First-principles data

| crystal | symmetry | case | method | remark | result | measured |
|---|---|---|---|---|---|---|
| Cd4 S1 Te3 | Pmn2$_{1}$ | tellurium-on-cadmium antisite (Te$_\text{Cd}$), crystallographic site 2a located at 0, 0.83, 0.46 | r²SCAN+rVV10 with HSE06 band edges | - | E$_{ZPL}$ (electron capture, initial charge +1) 1.04 eV; Franck-Condon shift d$_{FC}$ for capture of an electron by a center of charge +1 0.38 eV; average phonon energy for electron capture in charge state +1 15 meV; lower bound on the HR factor for electron capture at charge +1 26.2; classical nonradiative multiphonon (NMP) barrier for electron capture in charge state +1 0.28 eV; emission peak energy for radiative electron capture in charge state +1 0.66 eV | - |
| C2 Cr1 Y2(1 0 1) | Pnma | - | r²SCAN | - | γ$_{surf}$ 1.26 J/m² | - |
| SnTiS2Se2 | - | sheet | PET-OMat-S (machine-learned potential) | - | lowest zone-center optical phonon frequency (negative if imaginary) -110.7 cm-1 | - |
| Ca1 Cl2 Eu1 H2 | P4mm | - | r²SCAN | - | Eu atomic magnetic moment μ(Eu) 6.69 μB | - |
| Al$_{0.0625}$Ga$_{0.9375}$N/In$_{0.125}$Al$_{0.875}$N interface, (0001) orientation, at the in-plane lattice constant of AlN | - | - | HSE06 + spin-orbit coupling | this method failed a lab check: barrier for holes | valence band lineup (Al$_{0.0625}$Ga$_{0.9375}$N measured from In$_{0.125}$Al$_{0.875}$N) 0.487 eV | - |
| O9 Pu1 Rb3 U2 | P3m1 | - | r²SCAN+U | - | hull distance 43 meV atom⁻¹; density 7.58 g/cm^3 | - |
| C14 HfAl$_{2}$(10$\bar{1}$1) | P6$_{3}$/mmc | a half layer of Hf termination above 2 Al | r²SCAN | - | electron work function 4.00 eV | - |
| rhombohedral molybdenum disulfide (0001)/lead telluride (100) junction | - | - | r²SCAN+rVV10 with HSE06 band edges | - | valence band lineup (MoS$_{2}$ measured from PbTe) -0.813 eV | - |
| Co2 In1 | P6$_{3}$/mmc | - | PET-OMat-S (machine-learned potential) | - | C44 12.39 GPa; ν$_{VRH}$ 0.417; isotropic aggregate V$_{P}$ 4.225 km/s; polycrystalline transverse sound velocity 1.592 km/s; Debye characteristic temperature from elastic data 222.5 K | - |
| Cd1 Cu2 S3 Sn1 Te1 | Cm | - | HSE | - | computed direct band gap 0.95 eV; density 5.13 g/cm^3; energy above the convex hull of competing phases 26 meV atom⁻¹ | - |
| Al1 La2 O6 Sc1 | P2$_{1}$/c | fluorine substituting for oxygen (F$_\text{O}$), Wyckoff site 4e at 0.19, 0.01, 0.26, growth conditions giving the lowest defect formation energy | r²SCAN with HSE06 band edges | further charges may be stable | defect formation energy E^f for a mid-gap Fermi level -0.64 eV | - |
| Cs1 S8 Sc5 | C2/m | - | r²SCAN | - | electron DOS effective mass 2.5 m0; effective density of states in the conduction band at 300 K 9.9e+19 per cm³; energy separation to the next conduction band 0.29 eV; m$_{h}$ 0.78 m0; valence-band density-of-states effective mass 1.5 m0; hole effective density of states (Nv) at 300 K 4.4e+19 per cm³ | - |
| W | - | - | r²SCAN | - | isotropic shear modulus 162 GPa; isotropic Young's modulus 417 GPa; aggregate Poisson's ratio 0.284; C11 557 GPa; C12 204 GPa; C13 204 GPa | shear modulus = 160 GPa (bcc, polycrystal), Young's modulus = 411 GPa (bcc), Poisson's ratio = 0.28 (bulk), C11 = 522.4 GPa (single crystal, 300 K), C12 = 205 GPa (cubic, single crystal, 298 K, adiabatic) |
| Zn2GeSiP4 | I-4 | - | r²SCAN + spin-orbit coupling | - | Seebeck coefficient S$_{a}$ of the undoped material at 900 K 229 μV K⁻¹; intrinsic Seebeck coefficient along the c axis at 900 K 34 μV K⁻¹ | - |
| silver gallium sulfide (110)/SrCaGe (001) | - | - | r²SCAN+rVV10 | - | work of separation per unit area 1.32 J/m²; minimum interfacial distance 2.50 Å; interface dipole Δ 2.92 eV | - |
| Ca1 Cu2 Zn9 | I4$_{1}$/amd | - | HSE | - | computed band gap 0.00 eV | - |
| K2NiF4-type Ba$_{2}$PbO$_{4}$ | - | - | r²SCAN | - | hull distance 0.0 meV atom⁻¹; cohesive energy E$_{c}$ 4.82 eV atom⁻¹; density 7.29 g/cm^3; formation energy with SOC -2.183 eV atom⁻¹ | density = 7.34 g/cm³ (tetragonal) |
| LiTlS | P4/nmm | Tl on S's site | r²SCAN+rVV10 with HSE06 band edges | further charges may be stable | ZPL energy for hole capture by the +2 charge state 0.93 eV; d$_{FC}$ (hole capture, initial charge state +2) 0.31 eV; mean phonon energy E$_{ph}$ for capture of a hole by the +2 charge state 26 meV; classical barrier height E$_{b}$ for nonradiative h⁺ capture at q = +2 0.30 eV; emission peak energy for radiative hole capture in charge state +2 0.61 eV; emission linewidth at 300 K for hole capture by the +2 charge state 0.31 eV | - |
| Bi1 Br6 Cs2 In1 | P2$_{1}$/c | - | r²SCAN+rVV10 | - | computed minimum direct band gap with spin-orbit coupling 0.26 eV | - |
| GaAsO4 | C2221 | - | r²SCAN | - | phonon cutoff frequency 967 cm-1; highest Γ-point LO phonon wavenumber 967 cm-1; average phonon wavenumber 419 cm-1; Debye temperature Θ$_{D}$ based on the mean phonon frequency ⟨ω⟩ 804 K; maximum phonon gap 257 cm-1; ZPVE 77.9 meV atom⁻¹ | - |
| ScMg3TiSb4 | Pm | - | r²SCAN+rVV10 | - | maximum atomic magnetic moment μ$_{max}$ 0.84 μB; saturation magnetisation μ_0M_s 0.00 T; magnitude of the spin polarization at the Fermi level 0.00 %; energy gain of the FM state over the most stable alternative spin configuration -10 meV per magnetic atom | - |
| Ba5 O13 P3 | P6$_{3}$/m | - | r²SCAN | - | P–O nearest-neighbor distance 1.55 Å; Ba–O nearest-neighbor distance 2.63 Å | - |
| Mn2 N6 Sr5 | C2/c | double counting: following, bands: r2scan, kelvin: 600 | r²SCAN+DMFT at 600 K, paramagnetic | - | energy gap from paramagnetic DMFT 0.0 eV; maximum DMFT instantaneous local moment √⟨m_z²⟩ 2.52 μB | - |
| As2 Ba1 In2 | P2$_{1}$/m | - | r²SCAN+rVV10 | - | volume per atom 29.2 Å^3/atom | - |
| Cd1 Cu1 Hg1 In1 S4 | I$\bar{4}$ | - | r²SCAN+rVV10 | - | volume per atom 23.0 Å^3/atom | - |
| C4H12Cl4Se2Te | P21/c | - | r²SCAN+rVV10 | - | B$_{0}$ 12 GPa | - |
| Bi2 Cs1 In2 | I4/mmm | - | r²SCAN+rVV10 | - | In-5s N(E$_{F}$) per eV per In atom 0.15; In-5p N(E$_{F}$) per eV per In atom 0.10; Bi-6s N(E$_{F}$) per eV per Bi atom 0.009; Bi-6p N(E$_{F}$) per eV per Bi atom 0.13 | - |
| Bi1 Se2 Sn4 Te1 | P2/m | - | r²SCAN+rVV10 | - | electron occupation of the 6s subshell per bismuth atom 1.7; barycentre of the filled part of the Bi 6s band referenced to the Fermi energy -10.71 eV; electron occupation of the 6p subshell per bismuth atom 3.4; barycentre of the filled part of the Bi 6p band referenced to the Fermi energy -2.49 eV; electron occupation of the 5s subshell per tin atom 1.8; barycentre of the filled part of the Sn 5s band referenced to the Fermi energy -6.28 eV | - |
| Nb8 O1 Ta1 | Immm | - | r²SCAN | - | density 9.24 g/cm^3; cohesive energy E$_{c}$ 6.65 eV atom⁻¹; total DOS at the Fermi energy 0.791 per eV per atom | - |
| S1 Se1 Zn2 | R3m | - | r²SCAN | - | hole Fröhlich coupling constant 0.90; Fröhlich coupling constant α$_{e}$ 0.47 | - |
| V5Rh6Ga | Immm | - | r²SCAN | - | d ln M/d ln V 3.98; bulk modulus 226 GPa | - |
| Ir12 Si7 Sr2 | P$\bar{3}$ | - | r²SCAN | - | CIELAB lightness L* 77; CIELAB red-green coordinate a* 1; CIELAB b* 3; CIELAB chroma C* 3 | - |